Calculated properties

Stillinger-Weber (force field) predicts that ordered Cd₀.₅Hg₀.₅S [R3m, No. 160] (at 3 GPa) has a wavenumber of the lowest-lying optical phonon at the Brillouin zone centre (negative if imaginary) of 45.00 1/cm. r2SCAN+D3(BJ) gives vacancy-ordered double perovskite Rb₂SnCl₆ (-2% uniaxial strain along [001]) a wavenumber of the lowest-lying optical phonon at the Brillouin zone centre (negative if imaginary) of 30.33 1/cm, a ⟨ε_∞⟩ of 2.828, a directionally averaged long-wavelength refractive index of 1.682 and a n_e − n_o of 0.001. Experiment gives unstrained Rb2SnCl6 (Fm-3m) a refractive index of 1.665 (powder, at 589 nm, grain immersion in white light). PET-MAD-S 1.6 (machine-learned potential) gives HfZr₂VN₄ [P6̄m2, No. 187] a wavenumber of the lowest-lying optical phonon at the Brillouin zone centre (negative if imaginary) of 118.2 1/cm. SevenNet-l3i5+D3(BJ) (machine-learned potential) gives LiZnSbO₄ [I4̄, No. 82] a wavenumber of the lowest-lying optical phonon at the Brillouin zone centre (negative if imaginary) of 134.3 1/cm. DFT-PBEsol predicts that Pd₄Zn₂InSn [P4/mmm, No. 123] has a wavenumber of the lowest-lying optical phonon at the Brillouin zone centre (negative if imaginary) of 43.92 1/cm. DFT-PBEsol gives Ba₂Ga₂O₅ [C2/m, No. 12] a wavenumber of the lowest-lying optical phonon at the Brillouin zone centre (negative if imaginary) of 73.19 1/cm, a ⟨ε_∞⟩ of 4.240, a lattice thermal conductivity (κ_xx + κ_yy + κ_zz)/3 at room temperature of 2.689 W/m·K, an isotopically pure lattice thermal conductivity κ_pure at room temperature, averaged over x, y and z of 2.692 W/m·K and a directionally averaged long-wavelength refractive index of 2.059. optB86b-vdW gives In₂SSe₂ [R3̄m, No. 166] a wavenumber of the lowest-lying optical phonon at the Brillouin zone centre (negative if imaginary) of -111.8 1/cm. SevenNet-0 (machine-learned potential) predicts that LaPtP [P6₃/mmc, No. 194] has a wavenumber of the lowest-lying optical phonon at the Brillouin zone centre (negative if imaginary) of 53.23 1/cm. DFT-PBEsol gives Au₉CuNi₂ [Cmmm, No. 65] a wavenumber of the lowest-lying optical phonon at the Brillouin zone centre (negative if imaginary) of 65.78 1/cm. DFT-PBEsol predicts that Mg2CdHgSe4 [Pm] (+1.5% biaxial strain in the (100) plane, other dimensions held) has a wavenumber of the lowest-lying optical phonon at the Brillouin zone centre (negative if imaginary) of 23.22 1/cm. DFT-PBEsol gives Be₂Sn₂P₃Bi [C2, No. 5] a wavenumber of the lowest-lying optical phonon at the Brillouin zone centre (negative if imaginary) of 70.28 1/cm. MACE-MPA-0 (machine-learned potential) gives Rb2VMnF6 [Fm-3m] a wavenumber of the lowest-lying optical phonon at the Brillouin zone centre (negative if imaginary) of 70.18 1/cm. DFT-PBEsol gives Ba₂Y₂O₅ [C2/m, No. 12] (-3% uniaxial strain along [100]) a wavenumber of the lowest-lying optical phonon at the Brillouin zone centre (negative if imaginary) of 87.51 1/cm, a ⟨ε_∞⟩ of 4.319 and a directionally averaged long-wavelength refractive index of 2.078. DFT-r2SCAN predicts that Ag2AsS3 [Imm2] (-4.5% biaxial strain in the (100) plane, other dimensions held) has a wavenumber of the lowest-lying optical phonon at the Brillouin zone centre (negative if imaginary) of 35.47 1/cm. DFT-r2SCAN predicts that CaBi2SnO6 [R3] (+1% uniaxial strain along [11-20]) has a wavenumber of the lowest-lying optical phonon at the Brillouin zone centre (negative if imaginary) of 57.72 1/cm, a ⟨ε_∞⟩ of 4.733 and a directionally averaged long-wavelength refractive index of 2.176. DFT-r2SCAN predicts that KRbMg2P2 [P4mm] has a wavenumber of the lowest-lying optical phonon at the Brillouin zone centre (negative if imaginary) of 86.00 1/cm, a lattice thermal conductivity (κ_xx + κ_yy + κ_zz)/3 at room temperature of 3.215 W/m·K, an in-plane (⊥ c) lattice thermal conductivity at room temperature of 4.265 W/m·K, a c-axis component of the lattice thermal conductivity tensor at room temperature of 1.115 W/m·K and an isotopically pure lattice thermal conductivity κ_pure at room temperature, averaged over x, y and z of 3.265 W/m·K. DFT-PBEsol predicts that Au2In [Fd-3m] has a wavenumber of the lowest-lying optical phonon at the Brillouin zone centre (negative if imaginary) of -58.68 1/cm. DFT-PBEsol gives Cu₃InC [Pm3̄m, No. 221] a wavenumber of the lowest-lying optical phonon at the Brillouin zone centre (negative if imaginary) of 51.46 1/cm. DFT (LDA) predicts that NiGe [P6₃/mmc, No. 194] (on the lattice of NiSn) has a wavenumber of the lowest-lying optical phonon at the Brillouin zone centre (negative if imaginary) of 85.09 1/cm. PET-MAD-S 1.6+D3(BJ) (machine-learned potential) gives GaClBr₂ [P1, No. 1] (on the lattice of InClBr2) a wavenumber of the lowest-lying optical phonon at the Brillouin zone centre (negative if imaginary) of 58.66 1/cm. DFT-PBEsol predicts that Ta₂NbWC₂ [P3m1, No. 156] has a wavenumber of the lowest-lying optical phonon at the Brillouin zone centre (negative if imaginary) of 75.89 1/cm, a phonon-limited basal-plane resistivity at room temperature of 17.86 μΩ cm, a phonon contribution to the c-axis resistivity at room temperature of 15.31 μΩ cm, a λ_e-ph of 0.336 and an electron mean free path (EMFP) at room temperature of 9.411 nm. WC gives Ta₂CoAl₃ [R3̄m, No. 166] a wavenumber of the lowest-lying optical phonon at the Brillouin zone centre (negative if imaginary) of 97.75 1/cm. optPBE-vdW gives Sr2ScBiO6 [R-3] a wavenumber of the lowest-lying optical phonon at the Brillouin zone centre (negative if imaginary) of -32.80 1/cm. DFT-PBEsol predicts that VS [Pnma, No. 62] (+2.25% shear strain between [001] and [100]) has a wavenumber of the lowest-lying optical phonon at the Brillouin zone centre (negative if imaginary) of 131.5 1/cm.